formula; space group; method; result; measured
VO; Pm3̄m; r²SCAN; "maximum on-site magnetic moment 0.63 μB; magnetisation μ_0M 0.05 T; absolute value of the spin polarization at E_F 15 %; energy advantage of parallel spin alignment over the best alternative arrangement -7.7 meV per magnetic atom"; -
HfN; P6₃/mmc; GGA-PBEsol; "density of states N(E) averaged over approximately E_F ± 0.2 eV 0.255 states/eV per atom; direction-averaged ω_p 5.441 eV; bare in-plane plasma frequency ω_p,ab 3.768 eV; c-axis Drude plasma frequency 7.772 eV; direction-averaged ρλ 12.46 10⁻¹⁶ Ω m²; ρλ perpendicular to the c-axis 27.54 10⁻¹⁶ Ω m²"; HfN (Fm-3m): plasma energy = 8.01 eV (film, 295 K, Drude-Lorentz fit to published optical spectra), plasma energy = 8.09 eV (film, 295 K, Drude-Lorentz fit to published optical spectra)